formula & space group & functional & r2SCAN E_g w/ SOC [eV] & measured \\
\hline
monoclinic RbAgCdCl4 & P21/m & r²SCAN+SOC & 2.83 & - \\
Bi2Pt2O7 & Fd-3m & r²SCAN+SOC & 0.78 & - \\
orthorhombic InTaO4 & Pnc2 & r²SCAN+SOC & 4.02 & - \\
monoclinic Y2SnTe4 & C2/m & r²SCAN+SOC & 0.55 & - \\
triclinic Pb2SiO4 & P-1 & r²SCAN+SOC & 2.89 & - \\
C7H13ClN2O & P-1 & r²SCAN+SOC & 3.27 & - \\
orthorhombic C5H4O4 & Cmcm & r²SCAN+SOC & 4.55 & - \\
orthorhombic BaSrAl4O8 & Imm2 & r²SCAN+SOC & 5.13 & - \\
orthorhombic CsLu2F7 & Cmmm & r²SCAN+SOC & 6.33 & - \\
trigonal K3Ag2CeCl9 & P-3m1 & r²SCAN+SOC & 0.20 & - \\
triclinic P2N7H12Cl & P-1 & r²SCAN+SOC & 5.38 & - \\
rhombohedral BaTiO3 & R3m & r²SCAN+SOC & 2.86 & BaTiO3 (P4mm): band gap = 3.2 eV \\
monoclinic Zr(NH2)2F2 & C2/m & r²SCAN+SOC & 3.27 & - \\
C16H13N3O & Pc & r²SCAN+SOC & 2.68 & - \\
tetragonal CuMg2AlSe4 & I-42m & r²SCAN+SOC & 1.92 & - \\
Na2InBS4 & I-4 & r²SCAN+SOC & 3.08 & - \\
orthorhombic Fr2(NO2)(NO3) & Ima2 & r²SCAN+SOC & 2.86 & - \\
RhZr6Br15 & Im-3m & r²SCAN+SOC & 1.08 & - \\
trigonal Rb2MgFeH6 & P-3m1 & r²SCAN+SOC & 1.95 & - \\
orthorhombic Rb5AsS4F2 & Amm2 & r²SCAN+SOC & 2.40 & - \\
C7H7NO3S & P-1 & r²SCAN+SOC & 1.92 & - \\
Zr2Se3S & Pmn21 & r²SCAN+SOC & 0.71 & - \\
CsNa2InBr6 & R3 & r²SCAN+SOC & 2.97 & - \\
trigonal KPaPd2Sb2 & P-3m1 & r²SCAN+SOC & 0.21 & - \\
orthorhombic Cd3PCl3 & Pnma & r²SCAN+SOC & 2.31 & Cd3PCl3 (phase not stated): optical gap = 2.7 eV (UV-visible absorption) \\
cubic Ba2PbZrO6 & Fm-3m & r²SCAN+SOC & 2.81 & - \\
monoclinic InSCl & P21/c & r²SCAN+SOC & 2.88 & - \\
orthorhombic AlPS4 & I222 & r²SCAN+SOC & 2.78 & - \\
CsZnPdF5 & Imma & r²SCAN+SOC & 1.07 & - \\
triclinic C3H6K2N10O4 & P-1 & r²SCAN+SOC & 3.10 & - \\
monoclinic Ge(SO4)2 & C2/m & r²SCAN+SOC & 4.48 & - \\
tetragonal BaSr2Ti2O7 & I4/mmm & r²SCAN+SOC & 2.26 & - \\